First-principles data

r²SCAN run on IrPd₅Al₆ [Immm, #71] finished: bulk modulus = 181 GPa
GGA-PBEsol run on Cr₆InSi [Pm-3, #200] finished: volume = 12 Å³ per atom
r²SCAN run on YNi₆Si₆ [P-4b2, #117] finished: nearest neighbours (Ni–Si) = 2.26 Å, nearest neighbours (Y–Si) = 3.04 Å, nearest neighbours (Y–Ni) = 3.07 Å
r2SCAN+rVV10 run on GeSeS glass (atomic ratio Ge:Se:S = 8:9:83) (remark: a learned potential made the glass; this method failed its lab check; its conductivities tend to be low) finished: Allen-Feldman thermal conductivity at 300 K = 0.149 W/(m K), thermal diffusivity at 300 K = 0.111 mm²/s
r²SCAN run on Co₃NiSi₈ [Pm-3m, #221] finished: interband ε2 (0.5 eV) = 36, interband ε2 (0.75 eV) = 19, interband ε2 (1 eV) = 6.7, interband ε2 (1.25 eV) = 3.6, interband ε2 (1.5 eV) = 3.2, interband ε2 (2 eV) = 4.6
r²SCAN run on SrCoAl₄ [Pmma, #51] finished: interband ε2 (3 eV) = 17, interband ε2 (5 eV) = 7.2
r²SCAN run on BaCoRuP2 [I-4m2] finished: electrons per atom (filled shells, Ba 5p) = 6.0, band centre from the Fermi level (filled shells, Ba 5p) = -14.22 eV, electrons per atom (filled shells, Co 3d) = 8.0, band centre from the Fermi level (filled shells, Co 3d) = -2.13 eV, electrons per atom (filled shells, Ru 4d) = 7.5, band centre from the Fermi level (filled shells, Ru 4d) = -3.54 eV
r²SCAN run on GdBi₂O₄Cl [P4/mmm, #123] finished: volume = 17 Å³ per atom [experimental value: volume 16.75 Å³/atom (diffraction)]
r²SCAN run on Ba₂PdPt₄Sb₃ [P-4m2, #115] finished: resistivity times mean free path along worst axis = 28.9 ×10⁻¹⁶ Ω m²
PBEsol+DMFT run on CaCuO₂ [P2₁/m, #11] finished: largest lasting moment of a d shell in the paramagnet = 0.846 μB, largest instantaneous moment of a d shell = 0.937 μB
r2SCAN with HSE06 band edges run on ScAu on 3C-SiC(001) (remark: this method failed its lab check) finished: electron barrier = 0.12 eV, hole barrier = 2.10 eV
r²SCAN run on SmScSi [I4/mmm, #139] finished: rms displacement along one axis at 298 K (Sm) = 0.080 Å, rms displacement along one axis at 298 K (Sc) = 0.090 Å, rms displacement along one axis at 298 K (Si) = 0.083 Å
r²SCAN run on Pd2IrTe2 [Ibam] finished: nearest neighbours (Ir–Te) = 2.60 Å, nearest neighbours (Pd–Te) = 2.62 Å
r²SCAN run on TaAu [P4/nmm, #129], +1.2% strain applied along the [100] axis (remark: without LO-TO splitting) finished: highest zone-center phonon frequency = 182 cm⁻¹
r2SCAN+rVV10 run on FePtTe₄ [P2/m, #10] finished: states at the Fermi level = 0.40 per eV per atom
Boltzmann equation in the hybrid HSE06 run on K₂Tl₂Al₃Si₃O₁₂Cl [P23, #195], temperature: 300 finished: mean lattice thermal conductivity at 300 K by the Boltzmann equation in HSE06 = 1.44 W/(m K), lattice thermal conductivity in its worst direction at 300 K by the Boltzmann equation in HSE06 = 1.44 W/(m K), ratio of the best direction's lattice thermal conductivity to the worst's at 300 K by the Boltzmann equation in HSE06 = 1.00, mean width of the phonons, as a share of their frequency, in HSE06 at 300 K = 2.8 %, share of the lattice thermal conductivity that is tunnelling between modes in HSE06 at 300 K = 40 %
r²SCAN run on YbAcON [Pca2₁, #29] finished: nearest neighbours (Yb–O) = 2.22 Å, nearest neighbours (Yb–N) = 2.30 Å, nearest neighbours (Ac–N) = 2.51 Å
r2SCAN+rVV10 run on FrPaZrTe5 [Pmma] finished: field gradient Vzz (Fr) = -1.91 ×10²¹ V/m², field gradient's asymmetry (Fr) = 0.86, field gradient Vzz (Zr) = -7.02 ×10²¹ V/m², field gradient's asymmetry (Zr) = 0.22, quadrupole coupling size (Zr) = 29.9 MHz, highest NQR line (Zr) = 8.87 MHz
r2SCAN+U run on Cu₆Mn₉O₂₀ [C2/m, #12] finished: density = 5.43 g/cm³, energy above competing phases = 24 meV/atom, states at Fermi level = 0.05 per eV per atom
r2SCAN+rVV10 run on InS [R-3m], at 600 K finished: lattice thermal conductivity = 4.4 W/(m K), isotopically pure lattice thermal conductivity = 4.4 W/(m K), lattice thermal conductivity in 100 nm grains = 3.1 W/(m K), lattice thermal diffusivity = 2.8 mm²/s, isochoric heat capacity = 1.53 MJ/(m³ K), heat capacity weighted anharmonic linewidth percent of frequency = 1.9
r²SCAN run on SmMoO4F [P21/c] finished: mean Bader charge (Sm) = 2.35 e, mean Bader charge (Mo) = 2.77 e, mean Bader charge (O) = -1.08 e, mean Bader charge (F) = -0.80 e
GW (G₀W₀@r2SCAN) run on gugiaite (Ca₂BeSi₂O₇) finished: calculated band gap = 8.3 eV
r2SCAN with spin–orbit coupling run on Ni₂Rh₄Pt₃ [C2/m, #12] finished: magnetic hardness parameter = 2.17, bound on the energy product = 57 kJ/m³, spin magnetisation = 0.54 T
r2SCAN with HSE06 band edges run on Au₂Ga on AlAs(001) (remark: this method failed its lab check) finished: electron barrier = 1.12 eV, hole barrier = 0.87 eV
r2SCAN+rVV10 shifted to the HSE06 gap run on C8H8Cu2Mo4N4O13 [P-1] finished: refractive index at 589 nm (at 28° from a) = 2.15, refractive index at 589 nm (at 59° from c) = 2.32, refractive index at 589 nm (at 38° from c) = 2.63
r²SCAN run on RhPdAgIn [F-43m, #216] finished: nearest neighbours (Pd–Ag) = 2.76 Å, nearest neighbours (Rh–Ag) = 2.76 Å, nearest neighbours (Rh–In) = 2.76 Å
HSE run on SrCa2O3 [P-3m1], F on O's site, site 1b at 0 0 0.5 finished: transition level above valence band (+1/0) = 4.97 eV, transition level below conduction band (+1/0) = 0.03 eV
rVV10 run on Ti₃Sn₂S₅Se₅ [P3m1, #156], at 8 GPa finished: lowest optical phonon at the zone centre (negative if imaginary) = 24.82 cm⁻¹
PET-OMAD-S (machine-learned potential) run on WMoPt₂ [P4/mmm, #123] finished: formation energy = -0.3 eV per atom
r2SCAN shifted to the HSE06 gap run on Ba₃TiO₅ [I4/mcm, #140] finished: refractive index at long wavelengths = 1.95, electronic permittivity = 3.80, refractive index at 589 nm = 1.99, birefringence at long wavelengths = 0.014, birefringence at 589 nm = 0.015, Abbe number = 36
HSE run on K₂YGaCl₆ [R3, #146] finished: calculated band gap = 4.7 eV
r²SCAN run on Ti₂VIn [P4/mmm, #123] finished: density = 6.24 g/cm³